Calculated properties

Calculations on LaAlTe3 (Pnma) with r²SCAN+rVV10 yield a mean atomic volume of 30.0 A^3/atom.
With Stillinger-Weber (force field), we obtain for Cd2Zn3S3Se2 (Imm2) (+2% isotropic strain within the (010) plane) a mean atomic volume of 23.5 A^3/atom.
With r²SCAN+U+rVV10, we obtain for Ca7CuW8O32 (P-4) a mean atomic volume of 12.5 A^3/atom.
Calculations on CaMgPH (R-3m) (+1% isotropic strain within the (11-20) plane) with HSE03 yield a mean atomic volume of 18.8 A^3/atom.
Calculations on CrSeBr (Pmmn) with r²SCAN+rVV10 yield a mean atomic volume of 23.6 A^3/atom.
With DFT-r2SCAN, we obtain for In2GeO2 (P2/m) a mean atomic volume of 19.5 A^3/atom.
With SevenNet-0 (machine-learned potential), we obtain for Mn2PtGe (P4/mmm) (-2.4% strain applied along the [100] axis) a mean atomic volume of 14.7 A^3/atom.
With HSE06+D3, we obtain for Sc2TeS2 (Immm) a mean atomic volume of 23.8 A^3/atom.
Calculations on Fe3Si (Fm-3m) with SevenNet-0 (machine-learned potential) yield a mean atomic volume of 11.0 A^3/atom. In experiments on it, the volume is 11.24 Å³/atom (diffraction).
Calculations on CuC2N3 (Pnma) with DFT-r2SCAN yield a mean atomic volume of 13.6 A^3/atom.
With DFT-r2SCAN, we obtain for K8W3S7 (R-3) a mean atomic volume of 25.3 A^3/atom.
With DFT-PBEsol, we obtain for SnGe4C (P3m1) a mean atomic volume of 21.0 A^3/atom.